First-principles data

1. La6C2NS3 (space group C2/m): r2SCAN meta-GGA V/N 23 A^3/atom
2. Pt-In compound Pt3In (space group I4/mmm, No. 139): DFT (PBEsol) V/N 16 A^3/atom [experimental value: Pt3In (Pm-3m): volume = 15.86 Å³/atom (diffraction)]
3. ordered Mg0.8Zn0.2O (space group Immm, No. 71), P = 8 GPa: DFT (PBEsol) V/N 9 A^3/atom
4. C7H7ClN2O (space group P-1, No. 2): r2SCAN+D3(BJ) V/N 10 A^3/atom
5. C16H22Br6F2Sb2Sn (space group P-1, No. 2): vdW-DF2 V/N 15 A^3/atom
6. magnesium telluride (MgTe) (space group R-3m, No. 166): r2SCAN+rVV10 V/N 26 A^3/atom [experimental value: MgTe (P63mc): volume = 32.42 Å³/atom (diffraction)]
7. Zn3In2S6 (zinc indium sulfide) (space group P3m1, No. 156): r2SCAN0 V/N 21 A^3/atom [experimental value: volume = 22.29 Å³/atom (diffraction)]
8. Cr-Ru-Pb compound CrRu2Pb (space group R-3m, No. 166): DFT (PBEsol) V/N 15 A^3/atom
9. PtNiIr2Ca4N4 (space group Fmmm, No. 69): DFT (PBEsol) V/N 16 A^3/atom
10. TiSn2O6 (titanium tin oxide) (space group P-31m, No. 162): vdW-DF3-opt1 V/N 11 A^3/atom
11. MnFe3S4 (manganese iron sulfide) (space group P-43m, No. 215): r2SCAN meta-GGA V/N 20 A^3/atom
12. Ba-Pt-Ga compound BaPt2Ga2 (space group P21/c, No. 14): r2SCAN meta-GGA V/N 23 A^3/atom